DFT results

Compound  Symmetry  Case  Functional  Remark  Computed band gap [eV]  experiment
BeCdGeS3O  No. 1  -  r2SCAN meta-GGA  -  2.28  -
Rb2RuI2Cl4  No. 12  -  r2SCAN+rVV10  -  0.24  -
CaPdO3  P6322  -  HSE06 hybrid DFT  -  3.43  -
nickel aluminum silicide Ni5Al2Si  No. 55  -  r2SCAN meta-GGA  -  0.00  -
gold silver chloride AuAgCl6  No. 148  (0001) in-plane biaxial strain of -1.5%, no out-of-plane cell relaxation  DFT-LDA  -  0.00  -
cesium rubidium silver bromide CsRbAg2Br4  No. 123  -  HSE06 hybrid DFT  -  1.31  -
mercury indium selenide HgIn2Se3  No. 12  -  r2SCAN+rVV10  -  1.49  -
lanthanum cadmium oxide La3CdO4  No. 166  using the Cm3CdO4 cell parameters  GGA-PBEsol  -  0.00  -
marcasite FeTe2  -  -  r2SCANh  -  1.20  band gap = 0.92 eV (marcasite, polycrystal, thermal gap, from data above 600 K)
indium gallium aluminum antimonide InGaAl2Sb4  No. 115  external pressure of 3 GPa  PBEsol+D3  -  0.71  -
copper manganese oxide Cu2MnO5  No. 2  -  r2SCAN+U  -  0.33  -
MgCo2Cl6  C2/m  -  HSE06 hybrid DFT  -  4.51  -
Si7C  No. 38  -1% (010) biaxial strain  GGA-PBEsol  -  0.00  -
C10H7Br2NO2  No. 2  -  HSE06 hybrid DFT  -  4.08  -
cerium chromium fluoride CeCrF5  No. 15  -  HSE06 hybrid DFT  -  3.77  -
YCd4O(BO3)3  Cm  on the r2SCAN structure  r2SCANh  -  3.52  -
Sr-In-Bi compound Sr2InBi5  No. 139  Fmmm input geometry  HSE06 hybrid DFT  -  0.00  -
La2CF  No. 160  -  r2SCAN meta-GGA  -  0.00  -
strontium palladium telluride SrPd3Te  No. 107  -  HSE06 hybrid DFT  -  0.00  -
Ba3Au8  C2/m  -  r2SCAN meta-GGA  -  0.00  -
magnesium titanium oxide Mg6TiO8  No. 225  -  HSE06 hybrid DFT  -  5.47  -
silver gold sulfide AgAuS  No. 11  +2% (100) biaxial strain  HSE06+D3(BJ)  -  0.47  -
La15BiGa16O48  R32  -  HSE06 hybrid DFT  -  5.13  -
silver bromide AgBr  No. 194  -  HSE06 hybrid DFT  -  1.93  AgBr (Fm-3m): band gap = 2.81 eV
Ca-Mg-Cu compound Ca3MgCu2  No. 123  (100) in-plane biaxial strain of +1%, no out-of-plane cell relaxation  HSE06 hybrid DFT  -  0.00  -
tantalum gallium boride Ta2GaB  No. 194  -  HSE06 hybrid DFT  -  0.00  -
Cu2Cd0.75Mg0.25SiSe4  No. 31  substitutionally disordered alloy  HSE06 hybrid DFT  -  1.69  -
TeSeO6  No. 148  -  GGA-PBEsol  -  1.06  -
Ti-Pt-Au compound TiPtAu  No. 129  -  HSE06 hybrid DFT  -  0.00  -
KCrSeS  No. 160  -  HSE06 hybrid DFT  -  1.98  -
scandium niobium oxide ScNbO4  No. 15  (010) slab, d_slab = 15.7 Å  HSE06 hybrid DFT  doubtful: the cells may differ in a second way, such as a distortion that only some of them made, so their differences needn't come from the stated change  4.98  bulk ScNbO4 (monoclinic wolframite-type, P2/c): band gap = 4.8 eV (powder, UV-vis diffuse reflectance)
LuNi7O12  Im-3  -  r2SCAN+U  -  0.00  -